Measured properties

When NaBePO4 (P21/c, 84 atoms per cell, diffraction) is measured, the unit-cell volume is 895 Å³, or 10.65 Å³ per atom.
Researchers measured H9C2N5Cl2 (P21/c, 72 atoms per cell, 298 K, diffraction) and found that its unit-cell volume is 716.8 Å³, or 9.96 Å³ per atom.
Researchers measured CsI (CsCl structure, Pm-3m, Z = 1, x-ray diffraction) and found that its unit-cell volume is 94.94 Å³, or 47.47 Å³ per atom.
When Yb3Ni13B2 (P6/mmm, 18 atoms per cell, 298 K) is measured, the unit-cell volume is 226 Å³, or 12.56 Å³ per atom.